First-principles data

- TiRh₂Ge₂ (space group I4/mmm), (001) in-plane biaxial strain of +3%, no out-of-plane cell relaxation: PBEsol minimum optical phonon frequency ω_min at the Γ point (imaginary modes negative) 32.91 cm^-1
- Sb₂SSeTe, V_Se⁰ in a sheet, 20 atoms/cell: HSEsol computed maximum gap around the Fermi energy 0.747 eV, computed energy separation between the highest filled and lowest empty states 0.747 eV
- PbMg4Se2Te3 (space group I-4m2): PET-OMat-S (machine-learned potential) ΔHf -0.86 eV atom⁻¹
- LiF (space group Fm-3m): r2SCAN elastic constant C11 139 GPa, elastic constant C12 46.9 GPa, elastic constant C44 67.3 GPa; vs measured: C11 113.97 GPa (NaCl type, single crystal, 298 K), C12 47.67 GPa (NaCl type, single crystal, 298 K, adiabatic), C44 62.8 GPa (single crystal, 300 K)
- BaSrCdBiAs (space group Cmc2₁): r2SCAN+rVV10 shifted to the HSE06 gap computed E_onset − Eg 0.31 eV, direct absorption onset at α = 10 μm⁻¹ 1.98 eV, α_direct at λ = 589 nm 12 per μm, limiting efficiency of a 0.5-micrometre-thick solar cell based on the direct absorption spectrum 15.4 %
- BiPS4 (space group Ibca), Cl on S's site, site 16f at 0.1 0.11 0.5, in the growth that favours it most: r2SCAN+rVV10 with HSE06 band edges formation energy at the VBM for charge state +1 -0.97 eV, formation energy at the VBM for charge state -1 3.01 eV
- ZrNiAs (space group P6₃/mmc): r2SCAN shortest Ni–As distance 2.33 Å, shortest Zr–Ni distance 2.66 Å, shortest Zr–As distance 2.81 Å
- Sc₄Rh₂PtAu (space group R3̄m): r2SCAN reflectance at a wavelength of 450 nm 28 %, reflectance at a wavelength of 550 nm 45 %, reflectance at a wavelength of 633 nm 60 %, reflectance at a wavelength of 650 nm 61 %
- Mg₂Cd₂TeS₃ (space group Cm): r2SCAN+D3(BJ) (remark: doubtful) hole eff. mass (directional harmonic avg.) 0.524 m_e
- ZrTiSeTe3 (space group Pm): rev-vdW-DF2 density of electronic states g(E) within roughly 0.4 eV on either side of the Fermi level 0.446 states/eV per atom
- Tl₂PbCuCl₆ (space group I4mm): HSE06 magnitude of the largest Cu magnetic moment within atomic spheres 0.64 Bohr magnetons
- Cu2CdSiTe2S2 (space group Fmm2), N on Te's site: r2SCAN with HSE06 band edges no. of unpaired electrons for defect charge 0 1, no. of unpaired electrons for defect charge -1 0.00
- CaMnGa₃ (space group I4̄m2): r2SCAN Vzz(Ca) 0.71 ×10²¹ V/m², asymmetry parameter η of the Ca EFG tensor 0.00, magnitude of CQ(Ca) 0.704 MHz, highest ν_NQR(Ca) 0.151 MHz, Vzz(Mn) -3.03 ×10²¹ V/m², asymmetry parameter η of the Mn EFG tensor 0.00
- ordered InTe₀.₅Se₀.₅ (space group R3m), (0001) surface: r2SCAN surface formation energy 0.03 J/m²
- B-Nb2O5 (space group C2/c), Ge on Nb's site: r2SCAN with HSE06 band edges charge-state transition level (+/0) referenced to the VBM 0.63 eV, charge-state transition level (+/0) under the CBM 3.44 eV, charge-state transition level (0/−) referenced to the VBM 1.15 eV, charge-state transition level (0/−) under the CBM 2.92 eV
- Th3P4 (space group I-43d), holes: r2SCAN + spin-orbit coupling (remark: The undoped crystal's own electrons and holes change the coefficient by 10 μV/K or more up to 10¹⁹ per cm³ at 600 K and up to 10²⁰ at 900 K, and the second set's often at heavier doping and lower temperature too. Those values, of which some even have their sign reversed, hang on the gap, and on giving electrons and holes the same relaxation time. r2SCAN usually makes a gap too narrow. HSE06 gives these bands a gap of 0.55 eV) Seebeck coefficient at 900 K and a carrier concentration of 1e+18 cm⁻³ -58 uV/K, Seebeck coefficient at 900 K and a carrier concentration of 1e+19 cm⁻³ 53 uV/K, Seebeck coefficient at 900 K and a carrier concentration of 1e+20 cm⁻³ 337 uV/K, Seebeck coefficient at 900 K and a carrier concentration of 1e+21 cm⁻³ 184 uV/K
- AgIrF5 (space group C2/c): r2SCAN energy above the convex hull 22 meV/atom, E_coh per atom 3.59 eV atom⁻¹, crystal density 6.26 g/cc, energy of formation including the spin-orbit interaction -1.554 eV atom⁻¹
- KLiPuSe₃ (space group Cmcm): r2SCAN+rVV10 barycentre of the filled part of the Se 4p band referenced to the valence band edge Ev -1.70 eV
- stillwellite-type BaBAsO₅: r2SCAN compression modulus 84 GPa
- tetragonal silver indium disulfide, V_Ag: r2SCAN with HSE06 band edges charge-state transition level (0/−) referenced to the VBM 0.08 eV, charge-state transition level (0/−) under the CBM 1.39 eV
- Cs₂NaAmBr₆ (space group Fm3̄m): r2SCAN+rVV10 electron effective mass m* 4.50 m_e
- ScAgGe (space group P-62m): r2SCAN 1D u_rms(Sc) at 0 K 0.047 Å, 1D u_rms(Ag) at 0 K 0.040 Å, 1D u_rms(Ge) at 0 K 0.040 Å
- CoSeO₄·5H₂O (space group P1̄): r2SCAN+U+rVV10 elastic constant C44 14.9 GPa, elastic constant C55 19.8 GPa, elastic constant C66 20.6 GPa, elastic constant C14 -0.4 GPa, elastic constant C15 -1.4 GPa, elastic constant C16 1.2 GPa
- filled skutterudite PrFe₄P₁₂: PBE+D3 ΔHf -0.74 eV atom⁻¹
- BaSr₂CaSb₂O (space group I4mm), conduction electrons: HSE06 + spin-orbit coupling maximum S²σ/τ at 300 K 2.7 ×10¹⁰ W/(m K² s), maximum S²σ/τ at 600 K 7.2 ×10¹⁰ W/(m K² s), maximum S²σ/τ at 900 K 12 ×10¹⁰ W/(m K² s)
- SrLaIr (space group P2₁/m): r2SCAN compression modulus 40 GPa
- MgSiF₆·6H₂O (space group P2₁/c): HSE06 computed bandgap energy 7.95 eV
- Ca3Ga11 (space group Immm): r2SCAN average Bader volume of Ca 14.1 Å³, average Bader volume of Ga 21.1 Å³
- MgCdTeSe (space group I2₁2₁2₁): r2SCAN+rVV10 energy spacing of the two uppermost valence bands 0.00 eV
- ZrNb₂Si₂C₅ (space group P3m1), ordered, space group P3m1, 20% unlike pairs: HSE06 density of electronic states g(E) within roughly 0.4 eV on either side of the Fermi level 0.226 states/eV per atom
- Ca₃Np₂PuN₆ (space group C2/m): r2SCAN ΔHf -1.50 eV atom⁻¹
- CoPd₂Te₆ (space group C2/m): r2SCAN+rVV10 n(Te 5p) per atom summed over filled states 4.1, occupied Te 5p band centre relative to EF -3.45 eV